compound; symmetry; case; theory; remark; result; measured
Cu3AsS4; P-43m; +2% biaxial strain in the (111) plane; DFT-LDA; -; density of states within about 0.2 eV of the Fermi level 0.376 states/eV per atom; -
Pd3Cu2; R-3m; -; HSE; -; density of states within about 0.2 eV of the Fermi level 0.762 states/eV per atom; -
L21 TaCo2Ga; -; -1.2% biaxial strain in the (001) plane; WC; -; "density of states within about 0.2 eV of the Fermi level 0.422 states/eV per atom; mean Fermi velocity 2.890 10⁵ m/s; spin polarisation near the Fermi level 13.66 %; largest spin moment on one atom 0.983 μB"; -
Al; I4/mmm; -; GGA-PBEsol; -; density of states within about 0.2 eV of the Fermi level 0.432 states/eV per atom; -
L12 CrPt3; -; +3% biaxial strain in the (110) plane; GGA-PBEsol; -; "density of states within about 0.2 eV of the Fermi level 1.264 states/eV per atom; mean Fermi velocity 3.041 10⁵ m/s; spin polarisation near the Fermi level 57.10 %; largest spin moment on one atom 2.736 μB; magnetocrystalline anisotropy (positive for an easy axis) 0.590 meV/atom; magnetocrystalline anisotropy per volume (positive for an easy axis) 6.322 MJ/m³"; unstrained CrPt3 (Pm-3m): ordered moment 2.88 μB (for Cr, polarized neutron diffraction)
AgCuSe; P63/mmc; on the lattice of NaCuSe; DFT-LDA; -; density of states within about 0.2 eV of the Fermi level 0.083 states/eV per atom; -
Sc2ZrAgCu2Al3; Amm2; -; HSE; -; density of states within about 0.2 eV of the Fermi level 0.453 states/eV per atom; -
InCuFe2Te4; I-42m; -; GGA-PBEsol; -; "density of states within about 0.2 eV of the Fermi level 0.903 states/eV per atom; largest spin moment on one atom 2.701 μB"; -
Ti2MoGa; P4/mmm; -; GGA-PBEsol; -; "density of states within about 0.2 eV of the Fermi level 0.651 states/eV per atom; mean Fermi velocity 3.598 10⁵ m/s; shear modulus (Hill average) 62.06 GPa; Young's modulus (Hill average) 164.2 GPa; elastic constant C11 249.5 GPa; elastic constant C12 119.3 GPa"; -
CrIr3; Pm-3m; +2% uniaxial strain along [111]; r²SCAN; -; "density of states within about 0.2 eV of the Fermi level 0.677 states/eV per atom; mean Fermi velocity 5.852 10⁵ m/s; spin polarisation near the Fermi level 40.69 %; largest spin moment on one atom 2.461 μB; energy relative to the unstrained cell 10.35 meV/atom; uniaxial stress, positive in tension 11.74 GPa"; -
AgCu3; P4/mmm; (110) surface, 7.6 Å film; GGA-PBEsol; doubtful; density of states within about 0.2 eV of the Fermi level 0.273 states/eV per atom; -
Np2Ni2In; P4/mbm; -; r²SCAN; not the ground state; "density of states within about 0.2 eV of the Fermi level 1.050 states/eV per atom; spin polarisation near the Fermi level 44.20 %; largest spin moment on one atom 3.666 μB"; -
Nb5W4; I4/mmm; -; LAK; -; density of states within about 0.2 eV of the Fermi level 0.787 states/eV per atom; -
Sc2PdZn6; C2/m; (110) surface, 9.5 Å film; r²SCAN; -; density of states within about 0.2 eV of the Fermi level 0.524 states/eV per atom; -
RhCoZnAl; F-43m; -; HSE12s; -; "density of states within about 0.2 eV of the Fermi level 0.249 states/eV per atom; mean Fermi velocity 8.686 10⁵ m/s"; -
ScHfIrCo; F-43m; +1% biaxial strain in the (110) plane; GGA-PBEsol; -; "density of states within about 0.2 eV of the Fermi level 0.613 states/eV per atom; mean Fermi velocity 3.666 10⁵ m/s; spin polarisation near the Fermi level 6.10 %; largest spin moment on one atom 0.910 μB; magnetocrystalline anisotropy (positive for an easy axis) 0.013 meV/atom; magnetocrystalline anisotropy per volume (positive for an easy axis) 0.132 MJ/m³"; -
GdTe2; P4/nmm; -1% uniaxial strain along [001]; GGA-PBEsol; doubtful; density of states within about 0.2 eV of the Fermi level 0.544 states/eV per atom; -
ordered MnSi0.5Ge0.5; P2_1; +1.6% biaxial strain in the (001) plane; DFT-LDA; -; "density of states within about 0.2 eV of the Fermi level 0.827 states/eV per atom; spin polarisation near the Fermi level -30.53 %; largest spin moment on one atom 1.001 μB"; -
Cu2RhCo4Ni; P4/mmm; -; GGA-PBEsol; -; "density of states within about 0.2 eV of the Fermi level 1.319 states/eV per atom; spin polarisation near the Fermi level -69.56 %; largest spin moment on one atom 1.693 μB; orbital moment of the most magnetic element 0.099 μB; shear modulus (Hill average) 88.88 GPa; Young's modulus (Hill average) 234.7 GPa"; -
orthorhombic NiGe; Pnma; +1.6% biaxial strain in the (010) plane, other dimensions held; r2SCAN+SOC; -; "density of states within about 0.2 eV of the Fermi level 0.324 states/eV per atom; energy relative to the unstrained cell 6.366 meV/atom; mean in-plane stress, positive in tension 4.646 GPa"; -
VIr7; P-6m2; -; HSE; -; density of states within about 0.2 eV of the Fermi level 0.524 states/eV per atom; -
PtPd2Au (11-20); C2/m; 5.6 Å film; r²SCAN; -; density of states within about 0.2 eV of the Fermi level 1.503 states/eV per atom; -
fct CoPt; -; -; HSE; -; "density of states within about 0.2 eV of the Fermi level 0.390 states/eV per atom; spin polarisation near the Fermi level -44.31 %; largest spin moment on one atom 2.361 μB"; ordered moment 1.7 μB (for Co, on a powder)
RhCuTe4; P2/m; at 4 GPa; optB88-vdW; -; density of states within about 0.2 eV of the Fermi level 0.420 states/eV per atom; -